Computed values

[r2SCAN] orthorhombic Er3SiO4(SeO3)2F [Pnna] (remark: 4f levels left out): energy above hull = 0.0 meV/atom, density = 6.30 g/cm³
[r2SCAN] orthorhombic CaLaCo2Ge4 [Amm2]: electrons per atom (filled shells, La 5d) = 2.3, band centre from the Fermi level (filled shells, La 5d) = -2.75 eV, electrons per atom (filled shells, La 4f) = 0.2, band centre from the Fermi level (filled shells, La 4f) = -1.67 eV, electrons per atom (filled shells, Co 3d) = 8.0, band centre from the Fermi level (filled shells, Co 3d) = -1.54 eV
[r2SCAN] orthorhombic Ni4Sn3Sb [Pmm2], (001) face, top layer Sn, then 2 Ni and Sb and, on the other side, top layer Sn, then 2 Ni and Sn: mean surface energy = 1.25 J/m², mean tensile surface stress averaged over directions = -0.7 N/m
[HSE06] Ag2BeSiTe4 [I-4]: net magnetic moment = 0.00 μB/atom
[PBEsol ΔSCF, scaled to measurement] monoclinic Li4Sr2CaSi2N6 [Cm], site: Sr: estimated energy of Ce³⁺'s lowest 4f-5d absorption = 2.25 eV
[HSE06] monoclinic HfO2, scandium-lithium pair (Sc_Hf–Li_i) (remark: some electrons of Sc_Hf–Li_i(-1) may be the host's own): transition level above valence band (0/-1) = 5.65 eV, transition level below conduction band (0/-1) = 0.04 eV
[r2SCAN] Mg2AgZn3 [R-3m]: field gradient Vzz (Zn) = -3.00 ×10²¹ V/m², field gradient's asymmetry (Zn) = 0.02, quadrupole coupling size (Zn) = 8.85 MHz, highest NQR line (Zn) = 2.65 MHz
[r2SCAN] monoclinic Ba4PdZn [C2/c]: field gradient Vzz (Pd) = 3.84 ×10²¹ V/m², field gradient's asymmetry (Pd) = 0.52, quadrupole coupling size (Pd) = 61.2 MHz, highest NQR line (Pd) = 17.5 MHz, field gradient Vzz (Zn) = 2.02 ×10²¹ V/m², field gradient's asymmetry (Zn) = 0.71
[r2SCAN] monoclinic Fe2Pt8Cu [C2/m]: formation energy = -0.21 eV/atom
[r2SCAN] trigonal Nb4Au2CN [P-3m1]: states at the Fermi level per eV per atom of its element (Nb 4d) = 0.71, states at the Fermi level per eV per atom of its element (Au 5d) = 0.17, states at the Fermi level per eV per atom of its element (C 2p) = 0.089, states at the Fermi level per eV per atom of its element (N 2p) = 0.13
[r2SCAN+U+rVV10 shifted to the HSE06 gap] triclinic Rb2KWCl8 [P-1]: calculated onset above band gap = 0.18 eV, onset of direct absorption at 10 per μm = 2.78 eV, direct absorption at 589 nm = 2.7 per μm, efficiency of an ideal solar cell 0.5 μm thick by direct absorption = 26.7 %
[r2SCAN] monoclinic Mn4CoNi3Ge4 [Pm] (remark: the magnetic order is undecided): largest atomic moment = 3.69 μB, magnetisation = 0.00 T, size of the spin polarisation at Fermi level = 0.00 %, lead of parallel spins over the best other order = -1.1 meV per magnetic atom